compound	space group	theory	volume [Å³/atom]	experiment
rhombohedral In3Ga2P4Sb	R3m, No. 160	PET-OMAD-S (machine-learned potential)	24.8	-
orthorhombic TmAu3	Pmmn, No. 59	revTPSS	18.6	volume = 18.83 Å³/atom (diffraction)
triclinic Na2Cr2O7	P-1, No. 2	DFT-r2SCAN	13.9	volume = 14.51 Å³/atom (diffraction)
MgTaNi14	P4/mmm	DFT-r2SCAN	11.2	-